Measurements on Li2AgPb (F-43m, Z = 4, Li2EX series) yield a unit cell volume of 297.8 Å³. Measurements on FeS (troilite, P-62c, 24 atoms per cell, X-ray powder diffraction) yield a unit cell volume of 362.5 Å³. Measurements on BaTiO3 (tetragonal, P4mm, 5 atoms per cell, 298 K) yield a unit cell volume of 64.37 Å³. By experiment, one obtains for Sb3Au (Im-3m, Z = 2, diffraction) a unit cell volume of 224.8 Å³. By experiment, one obtains for Cs2RuF6 (hexagonal, P-3m1, 9 atoms per cell, X-ray powder diffraction) a unit cell volume of 168.1 Å³. Measurements on LuH9C5N2O8 (C2221, Z = 4, 293 K, diffraction) yield a unit cell volume of 1009 Å³. By experiment, one obtains for Na2MnSn2C6N12 (P-31m, Z = 1, 298 K, diffraction) a unit cell volume of 297 Å³. By experiment, one obtains for Mo3Ga (β-W type, Pm-3n, 8 atoms per cell) a unit cell volume of 120.8 Å³. Measurements on Pr5Rh4Sn10 (Sc5Co4Si10 type, P4/mbm, 38 atoms per cell) yield a unit cell volume of 908.5 Å³. Measurements on Ag3CuS2 (jalpaite, I41/amd, 48 atoms per cell) yield a unit cell volume of 875.2 Å³. By experiment, one obtains for DyPd2P2 (ThCr2Si2 type, I4/mmm, Z = 2, X-ray powder diffraction) a unit cell volume of 160.8 Å³. By experiment, one obtains for Mg2Sn (cubic, Fm-3m, 12 atoms per cell, powder, mechanically alloyed) a unit cell volume of 309.1 Å³. By experiment, one obtains for C16H14CdN6S4 (P-1, 41 atoms per cell, 293 K, diffraction) a unit cell volume of 525.6 Å³. By experiment, one obtains for U2Mn3Si5 (tetragonal, P4/mnc, 40 atoms per cell, X-ray diffraction) a unit cell volume of 607.2 Å³. Measurements on GdAl3B4O12 (C2, 120 atoms per cell, diffraction) yield a unit cell volume of 1089 Å³. Measurements on ErSi2 (AlB2 type, P6/mmm, Z = 1) yield a unit cell volume of 50.82 Å³. By experiment, one obtains for LaNbTeO6 (P-1, Z = 4, diffraction) a unit cell volume of 520.1 Å³. By experiment, one obtains for Zr (P63/mmc, 2 atoms per cell) a unit cell volume of 46.54 Å³. Measurements on Sn3PO4F3 (R3, hexagonal axes, 33 atoms per cell, diffraction) yield a unit cell volume of 572.3 Å³. By experiment, one obtains for Tb4Rh7Sb6 (Im-3m, 34 atoms per cell, single crystal, single-crystal X-ray diffraction) a unit cell volume of 663.1 Å³. Measurements on TlSe (tetragonal, I4/mcm, 16 atoms per cell) yield a unit cell volume of 452 Å³. Measurements on Ti2AlC (P63/mmc, 8 atoms per cell, polycrystal) yield a unit cell volume of 110.5 Å³. By experiment, one obtains for RbThCuS3 (Cmcm, 24 atoms per cell, single crystal, single-crystal X-ray diffraction) a unit cell volume of 622.4 Å³. By experiment, one obtains for BiIrS (P213, Z = 4) a unit cell volume of 231.8 Å³.